Simulation summary

With r2SCAN+rVV10, we obtain for NaBiCuBr5 (C2/c) a field gradient Vzz (Na) of 0.79 ×10²¹ V/m², a field gradient's asymmetry (Na) of 0.91, a quadrupole coupling size (Na) of 1.98 MHz, a highest NQR line (Na) of 1.12 MHz, a field gradient Vzz (Bi) of 15.7 ×10²¹ V/m² and a field gradient's asymmetry (Bi) of 0.37.
Calculations on monoclinic CsKPbO3 (C2/c, no. 15) with DFT-r2SCAN yield a computed least direct gap of 1.82 eV and a computed band gap with spin-orbit coupling of 1.83 eV.
Calculations on rhombohedral Ga8PAs5Sb2 (R3m, no. 160) with DFT-PBEsol yield a lowest optical phonon at the zone centre (negative if imaginary) of 28.33 cm⁻¹, a mean lattice thermal conductivity at 300 K of 15.91 W/(m K), a lattice thermal conductivity across the c axis at 300 K of 18.39 W/(m K), a lattice thermal conductivity along the c axis at 300 K of 10.95 W/(m K) and a mean lattice thermal conductivity at 300 K with a single isotope of each element of 16.18 W/(m K).
With r2SCAN+U shifted to the HSE06 gap, we obtain for rhombohedral Rb3U4O12 (R-3m, no. 166) a refractive index at long wavelengths of 2.05, an electronic permittivity of 4.19, a refractive index at 589 nm of 2.11, a birefringence at long wavelengths of 0.003, a birefringence at 589 nm of 0.004 and a Abbe number of 24.
With DFT-r2SCAN, we obtain for RuBiO4 (Cmcm) a lattice constant a of 3.836 Å, a lattice constant b of 14.75 Å, a lattice constant c of 5.517 Å, a density of 7.957 g/cm³, a mean distance to the nearest neighbour of 1.984 Å and a mean distance from Ru to its 6 nearest neighbours of 1.926 Å.
With HSE06+SOC, we obtain for positive charge carriers (holes) in monoclinic C12H22CaO14 (C2, no. 5) a Seebeck coefficient at 900 K (doping 1e+18 per cm³) of 796 μV/K, a Seebeck coefficient at 900 K (doping 1e+19 per cm³) of 598 μV/K, a Seebeck coefficient at 900 K (doping 1e+20 per cm³) of 400 μV/K and a Seebeck coefficient at 900 K (doping 1e+21 per cm³) of 208 μV/K.
Calculations on tetragonal La2Ir4AgGe3 (P-4m2, no. 115) with DFT-r2SCAN yield a wavelength (dip in reflectance) of 520 nm and a reflectance (dip in reflectance) of 47 %.
Measurements on La2Zr2O7 (Fd-3m) find a bulk modulus of 168 GPa (powder, synchrotron XRD in a diamond anvil cell). With revPBE+D3, we obtain for La2Zr2O7 (Fd-3m) a bulk modulus of 160 GPa.
Calculations on Y2Zn2Se5 (Pmn21) with r2SCAN+rVV10 yield a magnetic moment of 0.00 μB per atom.
Experimentally, PtSb (P63/mmc) has a formation enthalpy of -105 kJ/mol (298.15 K, direct synthesis calorimetry). With PET-OMat-S (machine-learned potential), we obtain for NiAs-type PtSb a formation energy of -0.42 eV per atom.
With DFT-r2SCAN, we obtain for monoclinic Ag2MnSb2S6 (C2/m, no. 12) an elastic constant (C44) of 13.8 GPa, an elastic constant (C55) of 20.4 GPa, an elastic constant (C66) of 31.0 GPa, an elastic constant (C15) of -0.2 GPa, an elastic constant (C25) of 2.8 GPa and an elastic constant (C35) of 5.3 GPa.
Calculations on the 121Sb Mössbauer effect in trigonal EuZn2Sb2 (P-3m1, no. 164) with r2SCAN+rVV10 yield an isomer shift against InSb (Sb) of 1.33 mm/s, a quadrupole coupling (Sb) of 2.75 mm/s, a field gradient Vzz (Sb) of -6.27 ×10²¹ V/m² and a field gradient's asymmetry (Sb) of 0.00.
With DFT-r2SCAN, we obtain for orthorhombic YGe3 (Cmcm, no. 63) a lowest optical phonon at the zone centre (negative if imaginary) of 57.62 cm⁻¹.
With r2SCAN with HSE06 band edges, we obtain for a vacant Si site (Va_Si) in 6H-SiC (2b site (1/3, 2/3, 0.17), under the growth conditions most favorable for the defect) a formation energy with Fermi level at valence band top (charge +2) of 3.10 eV, a formation energy with Fermi level at valence band top (charge +1) of 4.54 eV, a formation energy with Fermi level at valence band top (charge 0) of 6.99 eV, a formation energy with Fermi level at valence band top (charge -1) of 8.38 eV, a formation energy with Fermi level at valence band top (charge -2) of 10.98 eV and a formation energy with Fermi level at valence band top (charge -3) of 13.99 eV.
Calculations on hexagonal PaSiB (P-6m2, no. 187) with DFT-r2SCAN yield a colour CIELAB (L*) of 74, a colour CIELAB (a*) of 1, a colour CIELAB (b*) of 0.00 and a colour CIELAB (C*) of 1.
With r2SCAN with HSE06 band edges, we obtain for Sb incorporated on the Sn sublattice (Sb_Sn) in tetragonal ZnIn2SnP4 (I-42m, no. 121) (under the most favorable growth conditions for the defect) a formation energy with Fermi level at valence band top (charge +1) of 0.23 eV, a formation energy with Fermi level at valence band top (charge 0) of 1.39 eV and a formation energy with Fermi level at valence band top (charge -1) of 2.93 eV.